Calculated properties

| Formula | Symmetry | Method | Result | experiment |
|---|---|---|---|---|
| tetragonal Rh₃WMg₂ | P4/mmm, #123 | r²SCAN | density of states at the Fermi energy 0.62 per eV per atom | - |
| epsilon-Co₃N | - | r²SCAN | volume per atom 9.7 A^3/atom | - |
| tetragonal MnBa₄As₄ | P4₂/nmc, #137 | r²SCAN+rVV10 | average Bader volume of Ba 30.1 Å^3; average Bader volume of Mn 13.4 Å^3; average Bader volume of As 41.6 Å^3 | - |
| rhombohedral AlCu₂Sr | R3m, #160 | r²SCAN | real part of the dielectric function at 633 nm -6.3; absorptive part ε_2 of the complex permittivity for 633 nm light 7.6 | - |
| NaCl-type LaN | - | evGW@r²SCAN | calculated electronic band gap 0.27 eV | - |
| orthorhombic Sr₂Ge | - | r²SCAN | Ge 4s PDOS per atom integrated over occupied states 1.7; VBM-referenced center of mass of the occupied Ge 4s partial DOS -7.13 eV; Ge 4p PDOS per atom integrated over occupied states 4.4; VBM-referenced center of mass of the occupied Ge 4p partial DOS -0.85 eV | - |
| AlP | P42/mnm | r²SCAN shifted to the HSE06 gap | long-wavelength limit of the optical refractive index n_∞ 2.66; high-frequency dielectric constant 7.06; 589 nm refractive index 2.84; optical birefringence (λ → ∞) 0.042; birefringence value (Δn) at λ = 589 nm 0.065; lowest photon energy with direct absorption coefficient α_dir ≥ 1 μm⁻¹ 3.56 eV | AlP (F-43m): electronic permittivity = 7.54; AlP (zincblende, F-43m): refractive index = 3 (298 K) |
| orthorhombic InCo₅ | Cmmm, #65 | r²SCAN + spin-orbit coupling | MAE/V 0.56 MJ/m³; magnetic anisotropy ΔE 0.052 meV per magnetic atom; magnetocrystalline anisotropy field μ₀H_A 0.97 T; hardness parameter κ 0.58; theoretical limit of the magnetic energy product (BH)_max 416 kJ/m³; spin-only magnetisation 1.45 T | - |